PET-OMAD-S (machine-learned potential) predicts that B1 scandium monoselenide (ScSe) has a mean linear thermal expansion coefficient at 300 K of 10.24 10⁻⁶/K, a mean Grüneisen parameter at 300 K of 1.481, a heat capacity at constant pressure at 300 K of 47.54 J/(mol K) and an entropy at 298.15 K of 64.02 J/(mol K).

r2SCAN+rVV10, harmonic gives RbAgAu2Se2 (rubidium silver gold selenide) (C2/m, #12) (element: Rb) a ratio of the lowest phonon gap's upper edge to its lower (1 if there is no gap) by r2SCAN of 1.25, a zero-point energy by r2SCAN of 18.7 meV per atom, a vibrational entropy at 298 K by r2SCAN of 299.4 J/(mol K), a mean frequency of Rb's vibrations by r2SCAN of 62 cm⁻¹, a mean force constant of Rb by r2SCAN of 21 N/m and a root-mean-square displacement of Rb along one axis at 0 K by r2SCAN of 0.0603 Å.

r2SCAN+rVV10, harmonic predicts that Rb2PtP2 (rubidium platinum phosphide) (Cmcm, #63) (element: Rb) has a ratio of the lowest phonon gap's upper edge to its lower (1 if there is no gap) by r2SCAN of 1.38, a zero-point energy by r2SCAN of 27.6 meV per atom, a vibrational entropy at 298 K by r2SCAN of 209.0 J/(mol K), a mean frequency of Rb's vibrations by r2SCAN of 74 cm⁻¹, a mean force constant of Rb by r2SCAN of 31 N/m and a root-mean-square displacement of Rb along one axis at 0 K by r2SCAN of 0.055 Å.

self-consistent phonons (a learned potential corrected by r2SCAN, on DFT's structure as the potential relaxed it when warm) predicts that SrZnPF (P4/nmm) (temperature: 300) has a vibrational free energy at 300 K by SCPH in a potential corrected to r2SCAN of -11.2 meV per atom, a vibrational entropy at 300 K by SCPH in a potential corrected to r2SCAN of 122.0 J/(mol K) and a temperature from which it is stable by SCPH in a potential corrected to r2SCAN of 0.0 K.

PBEsol, harmonic, at constant volume predicts that ordered Cs0.5Na0.5AcO2 (P3m1, #156) has a harmonic heat capacity at 298 K by PBEsol of 91.2 J/(mol K).

PET-OMAD, quasi-harmonic to first order, at constant pressure (on a structure that the potential relaxed and DFT didn't) predicts that zinc silicon arsenide (ZnSiAs2) (P-4m2, #115) has a heat capacity at constant pressure at 300 K by a learned potential of 90.8 J/(mol K).

r2SCAN, harmonic predicts that calcite-type aluminum orthoborate (AlBO3) has a ratio of the lowest phonon gap's upper edge to its lower (1 if there is no gap) by r2SCAN of 1.03, a zero-point energy by r2SCAN of 114.5 meV per atom and a vibrational entropy at 298 K by r2SCAN of 45.5 J/(mol K).

GGA-PBEsol predicts that alpha-cristobalite silica (SiO2) (at 1.5 GPa) has a lowest optical phonon at the zone centre (negative if imaginary) of 71.77 cm⁻¹, a mean linear thermal expansion coefficient at 300 K of 18.71 10⁻⁶/K, a mean Grüneisen parameter at 300 K of 0.546, a heat capacity at constant pressure at 300 K of 45.21 J/(mol K) and an entropy at 298.15 K of 44.64 J/(mol K). In experiments on SiO2 (alpha-quartz, P3121) at ambient pressure, the Grüneisen parameter is 0.703 (298 K). In experiments on SiO2 (cristobalite (low-temperature form), P41212) at ambient pressure, the heat capacity is 10.56 cal/(mol K) (298 K). In experiments on SiO2 (α cristobalite, P41212) at ambient pressure, the standard entropy is 10.2 cal/(mol K) (298 K). In experiments on SiO2 (α-cristobalite, P41212) at ambient pressure, the linear thermal expansion coefficient is 12.5 10⁻⁶/K (293 to 373 K).

GGA-PBEsol predicts that rock-salt zirconium carbide (ZrC) has a mean linear thermal expansion coefficient at 300 K of 5.469 10⁻⁶/K, a mean Grüneisen parameter at 300 K of 1.586, a heat capacity at constant pressure at 300 K of 37.88 J/(mol K) and an entropy at 298.15 K of 32.68 J/(mol K). When it is measured, the linear thermal expansion coefficient is 6.93 10⁻⁶/K (face-centred cubic), the heat capacity is 37.8 J/(mol K) (B1) and the standard entropy is 33.3 J/(mol K) (298 K).

GGA-PBEsol gives WVSi4 (tungsten vanadium silicide) (P4/mmm, #123) a lowest optical phonon at the zone centre (negative if imaginary) of 194.2 cm⁻¹, a mean linear thermal expansion coefficient at 300 K of 7.071 10⁻⁶/K, a thermal expansion coefficient across the c axis at 300 K of 6.929 10⁻⁶/K, a thermal expansion coefficient along the c axis at 300 K of 7.354 10⁻⁶/K, a mean Grüneisen parameter at 300 K of 1.611 and a heat capacity at constant pressure at 300 K of 129.42 J/(mol K).

GGA-PBEsol predicts that rock-salt titanium nitride (TiN) (at 10 GPa) has a mean linear thermal expansion coefficient at 300 K of 5.511 10⁻⁶/K, a mean Grüneisen parameter at 300 K of 1.723, a heat capacity at constant pressure at 300 K of 36.10 J/(mol K) and an entropy at 298.15 K of 27.84 J/(mol K). In experiments on TiN (Fm-3m) at ambient pressure, the heat capacity is 8.86 cal/(mol K) (298.15 K, low-temperature calorimetry). In experiments on TiN (cubic, Fm-3m) at ambient pressure, the linear thermal expansion coefficient is 9.35 10⁻⁶/K. In experiments on TiN (osbornite, Fm-3m) at ambient pressure, the standard entropy is 30.24 J/(mol K) (298 K).

PET-OMat, by thermodynamic integration predicts that ThNi9Si4 (thorium nickel silicide) (I4/mcm, #140) has a melting point by a universal potential of 1325 K, a heat of fusion by a universal potential of 213 kJ/mol and a change of volume on melting by a universal potential of 3.4 %.

PET-OMAD-S (machine-learned potential) predicts that TiPtSi (titanium platinum silicide) (F-43m, #216) has a lowest optical phonon at the zone centre (negative if imaginary) of 254.4 cm⁻¹, a mean linear thermal expansion coefficient at 300 K of 6.437 10⁻⁶/K, a mean Grüneisen parameter at 300 K of 1.522, a heat capacity at constant pressure at 300 K of 67.20 J/(mol K) and an entropy at 298.15 K of 80.10 J/(mol K).

r2SCAN, quasi-harmonic to first order, at constant pressure, with the electrons' part, if any gives orthorhombic LuAP (LuAlO3) a heat capacity at constant pressure at 300 K by r2SCAN of 91.5 J/(mol K).

r2SCAN+rVV10, harmonic predicts that half-Heusler lithium zinc antimonide (LiZnSb) has a vibrational entropy at 298 K by r2SCAN of 102.6 J/(mol K), a lowest phonon among the waves that double the cell (negative if imaginary) by r2SCAN of 41 cm⁻¹, a highest phonon at Γ without the LO shift by r2SCAN of 299 cm⁻¹, a mean phonon frequency by r2SCAN of 178 cm⁻¹, a zero-point energy by r2SCAN of 33.0 meV per atom and a ratio of the lowest phonon gap's upper edge to its lower (1 if there is no gap) by r2SCAN of 1.73.

PBEsol, harmonic, at constant volume gives NaLuO2 (sodium lutetium oxide) (R-3m, #166) (element: Na) a harmonic heat capacity at 298 K by PBEsol of 84.4 J/(mol K).

PBEsol, harmonic predicts that BaSmCu2O5 (barium samarium copper oxide) (P4/mmm, #123) has a ratio of the lowest phonon gap's upper edge to its lower (1 if there is no gap) by PBEsol of 1, a zero-point energy by PBEsol of 49.8 meV per atom and a vibrational entropy at 298 K by PBEsol of 218.7 J/(mol K).

PBEsol, quasi-harmonic to first order, at constant pressure, with the electrons' part, if any predicts that intermetallic La3TiBi5 (P6_3/mcm, #193) has a heat capacity at constant pressure at 300 K by PBEsol of 226.8 J/(mol K).

PET-OMAD-S (machine-learned potential) predicts that TaNbRu2Sb2 (P-4m2) has a mean linear thermal expansion coefficient at 300 K of 5.652 10⁻⁶/K, a mean Grüneisen parameter at 300 K of 1.447, a heat capacity at constant pressure at 300 K of 142.26 J/(mol K) and an entropy at 298.15 K of 197.22 J/(mol K).

self-consistent phonons (a learned potential corrected by r2SCAN, on DFT's structure as the potential relaxed it when warm) gives PbHgF4 (lead mercury fluoride) (R-3m, #166) (temperature: 300) a vibrational free energy at 300 K by SCPH in a potential corrected to r2SCAN of -27.6 meV per atom, a vibrational entropy at 300 K by SCPH in a potential corrected to r2SCAN of 208.8 J/(mol K) and a temperature from which it is stable by SCPH in a potential corrected to r2SCAN of 0.0 K.

PBEsol, quasi-harmonic to first order, at constant pressure, with the electrons' part, if any predicts that intermetallic HgPb5Bi2 (I4/mmm, #139) has a heat capacity at constant pressure at 300 K by PBEsol of 216.8 J/(mol K).

a learned potential, harmonic, at constant volume, on a structure that the potential relaxed and DFT didn't gives CaAg2Ge2 (I4/mmm) (element: Ca) a harmonic heat capacity at 298 K by a learned potential of 120.0 J/(mol K).

PET-OMAD-S (machine-learned potential) gives intermetallic Y3TlZn2 (P-3m1, #164) a mean linear thermal expansion coefficient at 300 K of 13.59 10⁻⁶/K, a mean Grüneisen parameter at 300 K of 1.433, a heat capacity at constant pressure at 300 K of 148.68 J/(mol K) and an entropy at 298.15 K of 265.62 J/(mol K).

PET-OMat, harmonic (on a structure that the potential relaxed and DFT didn't) predicts that manganese uranate (MnUO4) (Imma, #74) has a ratio of the lowest phonon gap's upper edge to its lower (1 if there is no gap) by a learned potential of 1, a zero-point energy by a learned potential of 55.5 meV per atom, a vibrational entropy at 298 K by a learned potential of 139.2 J/(mol K) and a harmonic heat capacity at 298 K by a learned potential of 123.0 J/(mol K).